We ran r2SCAN on an isolated Zr solute atom in ZrV₄₇N₂₄ in No. 8 and found that its heat of solution of the dopant is 0.03 eV, its heat of solution of the dopant at saturation is 1.26 eV, its change of volume by one atom of the dopant is 8.1 Å³ and its binding energy of the dopant with a vacancy is 0.29 eV.
When CdZn₄Te₅ in No. 160 is calculated with HSE06+D3, the theoretical band gap is 2.02 eV.
We ran r2SCAN on Ti2MoAl3 in Cmmm and found that its net moment is 0.05 μB per atom.
We ran HSE06 + spin-orbit coupling on Cd0.0625Mg0.9375S/GaAs on GaAs(110) (remark: this method failed a lab check: barrier for electrons) and found that its electron barrier from the first layer into the second is -0.443 eV.
We ran r²SCAN+rVV10 on Ba3SnTeS4 in Cmcm and found that its energy above hull is 10 meV/atom, its cohesive energy is 4.57 eV/atom, its density is 4.66 g/cm³ and its formation energy with spin-orbit coupling is -1.793 eV/atom.
When Ba₂In₄GaSn₃ in No. 115 is calculated with r2SCAN, the states at the Fermi level per eV per atom of its element (Sn 5p) is 0.16.
We ran r2SCAN on MgZr₅In₃ in No. 193 and found that its density is 6.86 g/cm³, its energy above competing phases is 8 meV/atom, its cohesive energy is 4.48 eV/atom and its states at Fermi level is 0.74 per eV per atom.
When CaLa₂Y in No. 166 is calculated with r2SCAN, the resistivity times mean free path along worst axis is 33.5 ×10⁻¹⁶ Ω m².
Experimentally, AgBr (Fm-3m) has a refractive index of 2.25 (bromyrite, at 589 nm, cubic). We ran PBE+D3 on rock-salt AgBr (remark: of the electrons alone, at long wavelengths) and found that its refractive index is 2.48 and its birefringence is 0.000.
We ran r2SCAN on Sc₂Zn₃Sn₃ in No. 47 and found that its elastic constant (C44) is 20.7 GPa, its elastic constant (C55) is 26.5 GPa and its elastic constant (C66) is 42.2 GPa.
We ran HSE06 + spin-orbit coupling on CuIn₃P₂S₂ in No. 115 and found that its undoped conductivity over relaxation time (600 K) is 0.00029 ×10¹⁸ per Ω m s and its undoped conductivity over relaxation time (900 K) is 0.015 ×10¹⁸ per Ω m s.
When K₂YBiTe₄ in No. 10 is calculated with mBJ (remark: doubtful), the mean electron mass is 0.33 electron masses.
We ran r²SCAN+U shifted to the HSE06 gap on KCeCr₂O₈ in No. 164 and found that its refractive index at long wavelengths is 1.86, its electronic permittivity is 3.46, its refractive index at 589 nm is 1.93, its birefringence at long wavelengths is 0.045, its birefringence at 589 nm is 0.080 and its onset of direct absorption at 1 per μm is 2.02 eV.
When NaSb₃O₄Cl₂ in No. 38 is calculated with r²SCAN+rVV10, the bulk modulus is 63 GPa.
When the R3̄m RbLuS₂(0001)/Cmc2₁ Cs₂Se₃(110) heterointerface is calculated with r²SCAN+rVV10 with HSE06 band edges, the valence offset (film less substrate) is 0.34 eV and the conduction offset (film less substrate) is 1.93 eV.
We ran r2SCAN on WMn₄Ru in No. 216 and found that its reflectance (450 nm) is 59 %, its reflectance (550 nm) is 62 %, its reflectance (633 nm) is 63 % and its reflectance (650 nm) is 63 %.
When MgInCrO₄ in No. 91 is calculated with r²SCAN+U, the energy of formation is -2.41 eV per atom.
We ran r²SCAN+rVV10 on the (102) face of ZrSeS₂ in No. 11 (a half-occupied layer of S termination above a half-occupied layer of S, Zr, a half-occupied layer of S, Se, Se, a half-occupied layer of S and Zr) and found that its outer atoms move out from slab middle (S) is -0.24 Å.
We ran r2SCAN on the neutral point defect Sc_Pt (site 2 of 4) in Ca₂ScPt₇P₃ in No. 119 (simulation box of 26 atoms) and found that its density of states within about 0.4 eV of the Fermi level is 0.328 states/eV per atom.
When Zr₄NiGaN₂ in No. 187 (biaxially strained by +0.75% in the (0001) plane) is calculated with PBEsol+DMFT, the largest lasting moment of a d shell in the paramagnet is 0.065 μB, the largest instantaneous moment of a d shell is 1.032 μB and the mass enhancement of the quasiparticles is 1.044.
When In interstitial migration in zinc-blende AlAs (+3 charge state) is calculated with HSE06, the migration barrier (in all three dimensions) is 1.52 eV.
We ran r²SCAN+U on CaVF₄ in No. 109 and found that its bulk modulus is 86 GPa.
When TlCo2SbCl8 in C2/m is calculated with r²SCAN+U+rVV10 shifted to the HSE06 gap, the onset of direct absorption at 1 per μm is 3.63 eV, the theoretical onset above band gap is 0.02 eV, the onset of direct absorption at 10 per μm is 3.66 eV, the direct absorption at 589 nm is 0.00 per μm and the efficiency of an ideal solar cell 0.5 μm thick by direct absorption is 0.8 %.
We ran r2SCAN on Sc₁₀Bi₃Te₃ in No. 189 and found that its states at the Fermi level is 0.50 per eV per atom.
We ran r²SCAN+rVV10 on Im-3m Mo(110) on P6/mmm TaB2(10-11) and found that its work of separation is 4.59 J/m², its shortest distance across is 2.33 Å and its contact potential is 0.347 eV.
We ran PBEsol on Ni₃Ag₂PtCu₉ in No. 8 and found that its energy of formation is 0.10 eV per atom.
When Pca21 PtGeSe(010) on Fm-3m KF(100) is calculated with r²SCAN+rVV10 with HSE06 band edges, the valence offset (film less substrate) is 2.07 eV and the conduction offset (film less substrate) is -5.43 eV.
When Cs2PtF4Cl2 in I4/mmm is calculated with r2SCAN, the theoretical band gap is 2.29 eV.
We ran r²SCAN+U on alpha-Sr₂CrO₄ in No. 139 and found that its net moment is 0.00 μB per atom.
Experimentally, Sr2Co(BO3)2 (C2/m) has a band gap of 3.5 eV (powder, UV-vis diffuse reflectance). We ran HSE06 on Sr₂Co(BO₃)₂ in No. 12 and found that its theoretical band gap is 4.67 eV.
We ran HSE06 + spin-orbit coupling on conduction electrons in Cu₂HgGeSe₂S₂ in No. 42 and found that its highest power factor over relaxation time (300 K) is 1.8 ×10¹⁰ W/(m K² s), its highest power factor over relaxation time (600 K) is 7.4 ×10¹⁰ W/(m K² s) and its highest power factor over relaxation time (900 K) is 16 ×10¹⁰ W/(m K² s).
We ran HSE06 on the (001) face of Na₂O₂·8H₂O in No. 15 (OH₂ (out of O₂H₃) termination above H, from the bulk band edges) and found that its surface electron affinity is 0.37 eV.